Simulation summary

Crystal & Symmetry & Case & measured & Functional & Remark & Bulk modulus [GPa] \\
\hline
3R-AgInO$_2$ & - & +4.5% biaxial strain in the (0001) plane & - & DFT (PBEsol) & - & 98 \\
TiCu & P4/mmm & on the lattice of TiGa & - & DFT (r2SCAN) & doubtful & 89 \\
Nb7Au & Im-3m & - & - & DFT (LDA) & - & 204 \\
ordered Ga$_{0.5}$Al$_{0.5}$BN$_2$ & Pm & - & - & PET-OMat-S (machine-learned potential) & - & 234 \\
BeTe & F$\bar{4}$3m & -1.6% biaxial strain in the (001) plane & unstrained BeTe (F-43m): bulk modulus 66.8 GPa & DFT (PBEsol) & - & 66 \\
BiNbO$_4$ & Cmmm & - & - & DFT (PBEsol) & - & 164 \\
ordered Zr$_{0.5}$Hf$_{0.5}$C & P4/mmm & - & - & DFT (PBEsol) & - & 243 \\
weberite-type La$_3$TaO$_7$ & Cmcm & - & - & DFT (r2SCAN) & - & 130 \\
AgMgAuO$_4$ & Imma & - & - & DFT (r2SCAN) & - & 76 \\
BiFeO3 & P31c & - & BiFeO3 (R3c): bulk modulus 100 GPa (powder, synchrotron XRD in a diamond anvil cell at room temperature) & r²SCAN+U & - & 84 \\
W & Im-3m & - & bulk modulus 310 GPa (bcc, 298 K) & DFT (PBEsol) & - & 329 \\
AuCu3-type YSn$_3$ & Pm$\bar{3}$m & - & - & DFT (PBEsol) & - & 65 \\
MoV$_2$ & Fd$\bar{3}$m & - & - & DFT (PBEsol) & - & 229 \\
ordered In$_{0.5}$Al$_{0.5}$Te & I4cm & - & - & r²SCAN+rVV10 & - & 28 \\
TaRu2Al & P4/mmm & - & - & DFT (r2SCAN) & - & 255 \\
ordered Mg$_{0.25}$Zn$_{0.125}$Cd$_{0.625}$O & Cm & - & - & MACE-MPA-0 (machine-learned potential) & - & 99 \\
TiWN$_2$ & P$\bar{6}$m2 & - & - & DFT (PBEsol) & - & 341 \\
alpha-Ta & - & at 16 GPa & Ta (bcc, Im-3m) at ambient pressure: bulk modulus 200 GPa & PET-OMAD-S (machine-learned potential) & - & 235 \\
zinc-blende GaSb & F-43m & at 1 GPa & GaSb (F-43m) at ambient pressure: bulk modulus 57 GPa & DFT (PBEsol) & - & 57 \\
VCrNi$_4$ & Pmmm & - & - & DFT (r2SCAN) & - & 207 \\
ScPt & R-3m & - & - & PET-OMAD-S (machine-learned potential) & - & 137 \\
Ni$_4$GaGe & Pmn2$_1$ & - & - & DFT (r2SCAN) & - & 191 \\
CaScGeH & P$\bar{6}$m2 & - & - & DFT (PBEsol) & - & 59 \\
PdHg$_2$ & P4/mmm & - & - & DFT (LDA) & - & 102 \\